Computed values

| Formula | Symmetry | Theory | Cell volume per atom [Å3/atom] | measured |
|---|---|---|---|---|
| B2O3 | P3121 | r2SCAN | 7.1 | B2O3 (P31): volume 9.05 Å³/atom (diffraction) |